Calculated properties

- ordered AgGa0.5Al0.5S2 (space group I-4, #82), F replacing S, at the chemical potential limit most favorable to the defect: r2SCAN with HSE06 band edges (remark: further charges may be stable) formation energy with Fermi level at valence band top (charge +1) 0.38 eV, formation energy with Fermi level at valence band top (charge -1) 3.88 eV
- Ga3AgAs2Se2 (space group P-4m2, #115): HSE06 with spin–orbit coupling undoped Seebeck coefficient with scattering by density of states (600 K) -734 μV/K, undoped Seebeck coefficient with scattering by density of states (900 K) -478 μV/K
- a-SiO2–Zr3Ti interface: r2SCAN with HSE06 band edges (remark: a learned potential made the glass; doubtful) hole barrier 5.693 eV
- CuPt4CoFe2 (space group P4mm, #99): r²SCAN resistivity times mean free path along worst axis 15.7 ×10⁻¹⁶ Ω m², spin polarisation of current 49 %
- Zn4Pt3PdLa2 (space group P-4m2, #115): r²SCAN bulk modulus 115 GPa
- C6H12BO4N2Br (space group P1, #1): r2SCAN+rVV10 nearest neighbours (H–N) 1.02 Å, nearest neighbours (C–H) 1.09 Å, nearest neighbours (C–O) 1.28 Å, nearest neighbours (B–O) 1.42 Å, nearest neighbours (H–Br) 2.30 Å
- perovskite-type Rh3CeB, (100) surface: r2SCAN+rVV10 surface energy 2.16 J/m2
- Co6LaCa5N6 (space group P-4m2, #115): r²SCAN density 4.74 g/cm³, energy above competing phases 35 meV/atom, cohesive energy 4.70 eV/atom, states at Fermi level 0.19 per eV per atom
- CoMoZr2 (space group P4/mmm, #123): r²SCAN formation energy -0.12 eV/atom
- Fe5Mn (space group Amm2, #38): r2SCAN+DMFT at 600 K with a fixed double counting resistivity's change with a tenth of the assumed scattering rate 10 %, paramagnet's power factor at 600 K by DMFT 0.1 μW/(cm K²), paramagnet's electronic thermal conductivity at 600 K by DMFT 18.3 W/(m K)
- GaNi2MnMg2 (space group C2, #5): r²SCAN density 5.51 g/cm³, energy above competing phases 85 meV/atom, cohesive energy 3.34 eV/atom, states at Fermi level 0.59 per eV per atom
- ZrNpBa2O6 (space group C2/m, #12): HSE theoretical band gap 3.74 eV
- SnGe11 (space group R3, #146), Si replacing Sn, 1 of 4 replaced: r2SCAN+SOC (remark: doubtful: it includes the strain energy of another functional's geometry) substitution energy -0.14 eV
- PbAgP (space group R3m, #160): mBJ (remark: doubtful) hole mass (harmonic mean over directions) 0.311 m_e
- calcite-type zinc(II) carbonate, Al replacing Zn: r2SCAN with HSE06 band edges (remark: further charges may be stable) unpaired electrons (charge +1) 0.00, unpaired electrons (charge 0) 1
- NaCsSe (space group P4/nmm, #129): r2SCAN+rVV10 volume 32.8 Å³/atom; vs observed: volume = 33.56 Å³/atom (diffraction)
- HfSiC2 (space group P6_3mc, #186), under 5 GPa pressure: GGA-PBEsol volume 12.7 Å³/atom
- C (100) (Fd-3m) covered by SrTe (100) (Fm-3m): r2SCAN+rVV10 work of separation 0.809 J/m², shortest distance across 2.21 Å
- C10H10LiNO3 (space group C2, #5): r2SCAN+rVV10 and r2SCAN strongest Raman line 146 cm-1, strongest Raman line percent of area 10, strongest Raman line efficiency 210 ×10⁻⁹ per cm per sr, total Raman efficiency 2000 ×10⁻⁹ per cm per sr, mean electronic permittivity 2.90
- AsTe3 (space group Cmmm, #65): r2SCAN+rVV10 mean Bader charge (As) -0.04 e, mean Bader charge (Te) 0.01 e
- AgInTe2 (space group P3m1), -0.8% biaxial strain in the (0001) plane: GGA-PBEsol density of states within about 0.2 eV of the Fermi level 0.186 states/eV per atom, mean Fermi velocity 2.859 10⁵ m/s, energy relative to the unstrained cell 1.044 meV/atom, mean in-plane stress, positive in tension -0.629 GPa
- AuCa2 (space group I4/mmm, #139), with the lattice vectors of Ca2Rh: SCAN (remark: doubtful) density of states within about 0.2 eV of the Fermi level 0.624 states/eV per atom
- substitutional Tl on Ge or Si sites at the Si0.5Ge0.5/Si(110) interface, 1.19×10¹⁴ cm⁻²: r²SCAN (remark: the alloy is an ordered stand-in) energy relative to the main interface site (in place of Si, in the second atomic layer of Si0.5Ge0.5) 0.00 eV, energy relative to the main interface site (in place of Ge, in the second atomic layer of Si0.5Ge0.5) 0.03 eV, energy relative to the main interface site (in place of Ge, in the interior of Si0.5Ge0.5) 0.01 eV, energy relative to the main interface site (in place of Si, in the interior of Si0.5Ge0.5) -0.02 eV
- PuSr3N4 (space group Fmm2, #42): r²SCAN net magnetic moment 0.25 μB/atom
- Ag (111)/LaInO3 (100) interface: r2SCAN+rVV10 (remark: this method failed a lab check: a work of adhesion's change between two substrates) work of separation 1.00 J/m², work of adhesion (at most twice the metal's surface energy) 1.00 J/m², contact angle 101 degrees
- NbK2O3F (space group I4mm, #107): HSE06+BSE binding energy of the lowest direct exciton 0.826 eV, energy of the lowest bright exciton 3.155 eV, refractive index at 589 nm with excitons 2.032
- BeMgC (space group P4/nmm, #129): r2SCAN+rVV10 density 2.78 g/cm³, energy above competing phases 176 meV/atom, cohesive energy 4.44 eV/atom
- Ni6Nb6Ta (space group R-3m, #166): r²SCAN field gradient Vzz (Ta) -13.4 ×10²¹ V/m², field gradient's asymmetry (Ta) 0.00, quadrupole coupling size (Ta) 1023 MHz, highest NQR line (Ta) 219 MHz, field gradient Vzz (Ni) -0.90 ×10²¹ V/m², field gradient's asymmetry (Ni) 0.20
- ordered Ag2Se0.5S0.5 (space group P4mm, #99): r²SCAN mean Bader charge (Ag) 0.29 e, mean Bader charge (Se) -0.51 e, mean Bader charge (S) -0.66 e
- WTi5ZrN7 (space group R3m): r2SCAN-L density of states within about 0.4 eV of the Fermi level 0.436 states/eV per atom
- GaCuTi4 (space group Cmmm, #65): r²SCAN permittivity at 633 nm (ε1) -0.24, permittivity at 633 nm (ε2) 26
- Rb2Pb4O7 (space group P-1), (01-1) surface, ending in 2 Rb over O, from the bulk band edges: r²SCAN surface ionization energy 3.81 eV